CsLiThTe3 (No. 63) / r2SCAN+rVV10 / field gradient Vzz (Cs) 3.10 ×10²¹ V/m² / field gradient's asymmetry (Cs) 0.08 / quadrupole coupling size (Cs) 0.257 MHz / highest NQR line (Cs) 0.055 MHz / field gradient Vzz (Li) -0.039 ×10²¹ V/m² / field gradient's asymmetry (Li) 0.73
C7H6NNaO3S2 (P212121) / r2SCAN+rVV10 / energy above hull 217 meV/atom / cohesive energy 4.83 eV/atom / density 1.77 g/cm³
NaPbInF6 (P42nm) / r2SCAN shifted to the HSE06 gap + spin-orbit coupling / refractive index at 589 nm (across c) 1.57 / refractive index at 589 nm (along c) 1.61
Rb2CeNpO6 (Fm-3m) / r2SCAN shifted to the HSE06 gap / onset of direct absorption at 10 per μm 4.32 eV / direct absorption at 589 nm 0.00 per μm / efficiency of an ideal solar cell 0.5 μm thick by direct absorption 0.0 %
Nb2PtAu (P4/mmm), on the lattice of Nb2PtNi / optB88-vdW (remark: doubtful) / density of states within about 0.2 eV of the Fermi level 0.622 states/eV per atom / mean Fermi velocity 4.992 10⁵ m/s
La2PtCu3Al4 (No. 115) / r²SCAN (remark: metallic, and in good metals electrons carry most of the heat) / bulk over shear modulus 2.55 / longitudinal sound speed 4.60 km/s / transverse sound speed 2.33 km/s / mean sound speed 2.62 km/s / Debye temperature 292 K / minimum lattice thermal conductivity 0.73 W/(m K)
MgHgPb2P4 (I-4) / PBEsol / elastic constant C44 32.06 GPa / highest zone-centre vibration of the computed cell 352.8 cm⁻¹ / Poisson's ratio (Hill average) 0.317 / longitudinal speed of sound in a polycrystal 3.790 km/s / transverse speed of sound in a polycrystal 1.964 km/s / elastic Debye temperature 219.9 K
KNbPdTe3 (No. 11) / r2SCAN+rVV10 / nearest neighbours (Pd–Te) 2.66 Å / nearest neighbours (Nb–Te) 2.70 Å / nearest neighbours (K–Te) 3.45 Å
Sc6Ni2Pd (No. 71) / r²SCAN / mean Bader charge (Sc) 1.13 e / mean Bader charge (Ni) -2.00 e / mean Bader charge (Pd) -2.77 e
Ba3Te4O11 (01-1) surface (No. 2), outermost layer O, subsurface O, half a layer of O, Te and Te, from the bulk band edges / HSE06 / surface electron affinity 2.09 eV
TiIrPtAl (001) surface (No. 119), outermost layer TiAl, subsurface IrPt and, on the other side, outermost layer IrPt, subsurface TiAl / r²SCAN / mean surface energy 2.54 J/m² / mean tensile surface stress averaged over directions 1.3 N/m
GaSb/In0.875Al0.125As0.75Sb0.25 heterostructure grown on GaSb(001) / HSE06 + spin-orbit coupling / electron barrier from the first layer into the second -0.684 eV / hole barrier from the first layer into the second 0.371 eV / computed first layer's gap 0.589 eV / computed second layer's gap 0.276 eV
NaGdO2 (R-3m) / PBEsol ΔSCF, scaled to measurement / estimated energy of Ce³⁺'s lowest 4f-5d absorption 2.81 eV
Ba5Hf4S13 (No. 139) / HSE06 / computed least direct gap 1.77 eV / computed band gap with spin-orbit coupling 1.38 eV
Al2HfO5 (No. 63) / r²SCAN / hole Frohlich coupling 5.76 / mean longitudinal polar phonon 50 meV
Ba3EuIr2O9 (No. 15) / r²SCAN / states at the Fermi level per eV per atom of its element (Ba 5d) 0.037 / states at the Fermi level per eV per atom of its element (Eu 5d) 0.024 / states at the Fermi level per eV per atom of its element (Eu 4f) 0.46 / states at the Fermi level per eV per atom of its element (Ir 5d) 0.84 / states at the Fermi level per eV per atom of its element (O 2p) 0.17
Y3GaO6 (No. 2) / r2SCAN+U / magnetic moment 0.00 μB per atom
Pb6UO12 (No. 146) / r²SCAN / magnetic moment 0.00 μB per atom
ZnCoGeO4 (No. 91) / r2SCAN+U / distance to the next valence band of its spin 0.00 eV
LaYSbC2 (No. 107) / MACE-MPA-0 (machine-learned potential) / volume 21.6 Å³ per atom
BaBeO2 (No. 152) / r2SCAN + spin-orbit coupling / valence spin splitting 36 meV / conduction spin splitting 4 meV
Rb3Ce2USe6 (No. 12) / r2SCAN+rVV10 / volume 32.7 Å³ per atom
Zr (Fm-3m) / r²SCAN / mean Bader basin volume (Zr) 23.2 Å³
HfPtAl (P-62m), (10-11) surface / r²SCAN / surface energy 2.01 J/m²